DFT results

[r2SCAN+rVV10] BiMg2VO6 (Pnma): ΔEf = -2.52 eV per atom
[r²SCAN] tetragonal Na₂YbGeO₄ (I4̄2m): volume = 14.9 Å^3/atom
[r2SCAN+SOC] trigonal MgCd₂O₃ (P3̄m1) (remark: The undoped crystal's own electrons and holes change the coefficient by 10 μV/K or more up to 10¹⁸ per cm³ at 900 K, and the second set's often at heavier doping and lower temperature too. Those values hang on the gap, and on giving electrons and holes the same relaxation time. r2SCAN usually makes a gap too narrow. HSE06 gives these bands a gap of 2.08 eV): Sa (undoped, 900 K) = -468 uV/K, Seebeck coefficient Sc of the undoped material at 900 K = -363 uV/K
[r2SCAN+rVV10] monoclinic In₄SbS₈ (Cm): volume = 25.1 Å^3/atom
[r²SCAN] rhombohedral Mg₄RhPd₃ (R3̄m): 11 component of the elastic stiffness tensor in Voigt notation = 193 GPa, 12 component of the elastic stiffness tensor in Voigt notation = 74.6 GPa, 13 component of the elastic stiffness tensor in Voigt notation = 65.0 GPa, 33 component of the elastic stiffness tensor in Voigt notation = 203 GPa, 44 component of the elastic stiffness tensor in Voigt notation = 44.9 GPa, 14 component of the elastic stiffness tensor in Voigt notation = -14.9 GPa
[r²SCAN] Ru3CoNi2Al6 (Amm2), Pd substituting for Ru (next to 8 Al, 2 Co, 1 Ni and 3 Ru), 1 in 6: density of states within about 0.4 eV of the Fermi energy = 0.346 states/eV per atom
[r2SCAN+rVV10] C16H4AgCl4N8 (I41/a): interband ε2 at 0.5 eV = 0.13, interband ε2 at 0.75 eV = 3.1, interband ε2 at 1 eV = 2.6, interband ε2 at 1.25 eV = 2.4, interband ε2 at 1.5 eV = 5.3, interband ε2 at 2 eV = 4.3
[r2SCAN+rVV10] monoclinic Tl₁₂O₅Se (C2/m): electric field gradient Vzz at Se = 1.08 ×10²¹ V/m², selenium electric field gradient (EFG) asymmetry parameter = 0.09
[optPBE-vdW] chalcopyrite BeGeN₂: volume = 9.5 Å^3/atom
[r²SCAN] orthorhombic LaWN₃ (Cmcm): volume = 15.3 Å^3/atom
[GGA-PBEsol] trigonal Li₂Sc₂Zr₅N₈ (P3m1): ΔEf = -1.76 eV per atom
[DFT-LDA] UNiGa5 (P4/mmm) (remark: not the ground state; doubtful): volume = 16.2 Å^3/atom [lab value: volume 17.32 Å³/atom (diffraction)]